First-principles data

alpha-SeSn; HSE06; computed direct band gap: 1.02 eV; vs observed: smallest direct gap = 1.07 eV (orthorhombic (GeS-type, Pnma), single crystal, 20 K, photoreflectance)
tetragonal ordered Sc₀.₅In₀.₅N (P4/mmm, tetragonal), at 12 GPa; HSE06; computed energy band gap: 1.57 eV